* ZrIn2 [Cmmm]: r2SCAN density 8.00 g/cm³, energy above competing phases -20 meV/atom, states at Fermi level 0.35 per eV per atom
* Cs2Se [I4/mmm]: rev-vdW-DF2 net magnetic moment 0.0 μB/atom
* RbBi2F7 [Cmmm]: r2SCAN density 5.54 g/cm³, cohesive energy 3.83 eV/atom
* YCo4B4 [P42/nmc]: PBEsol formation energy -0.6 eV/atom
* LiClO4 [Cc]: r2SCAN+rVV10 volume 12 Å³/atom; vs experiment: LiClO4 (Pnma): volume 11.91 Å³/atom (173 K, diffraction)
* Hf2Ge [I4/mcm], (001)-plane biaxial strain: +0.75%: r2SCAN volume 19 Å³/atom
* LiMoO2 [C2/m]: r2SCAN+U density 5.49 g/cm³
* Pb(BF4)F [P4/nmm]: r2SCAN density 4.11 g/cm³, cohesive energy 4.74 eV/atom
* Ca4PNCl2 [R-3m]: HSE06 calculated band gap 1.7 eV
* Ga2Se5 [P-1]: r2SCAN+D4 density 4.88 g/cm³, energy above competing phases 25 meV/atom
* Sc4CuAu3 [Im-3m]: PET-MAD-S 1.6 (machine-learned potential) shear modulus (Hill average) 40.18 GPa, Young's modulus (Hill average) 106.2 GPa, highest zone-centre vibration of the computed cell 233.1 cm⁻¹, Poisson's ratio (Hill average) 0.321, longitudinal speed of sound in a polycrystal 4.088 km/s, transverse speed of sound in a polycrystal 2.098 km/s
* BaTlGeH [P3m1]: PBEsol formation energy -0.4 eV/atom
* Ca2MnGe2 [Cmcm]: PBE net magnetic moment 0.0 μB/atom
* ordered In0.75Al0.25P [R3m]: PBEsol lowest optical phonon at the zone centre (negative if imaginary) 43.83 cm⁻¹
* La2Ga2I [P63/mmc]: r2SCAN+rVV10 calculated band gap 0.0 eV
* CsAlCr2Se4 [F222]: PBE density 3.74 g/cm³, energy above competing phases 101 meV/atom, cohesive energy 3.56 eV/atom